r2SCAN meta-GGA gives Ga2Mg7 (P-31m) an atomic volume of 20.9 Å³/atom. r2SCAN+rVV10 predicts that Sn4As3 (R-3m) has an atomic volume of 24.9 Å³/atom. Experiment gives it a volume of 24.76 Å³/atom (diffraction). r2SCAN meta-GGA gives Mo8ZrSc15O48 (P1) an atomic volume of 11.7 Å³/atom. r2SCAN+U predicts that InNiBaO4 (P3) has an atomic volume of 12.9 Å³/atom.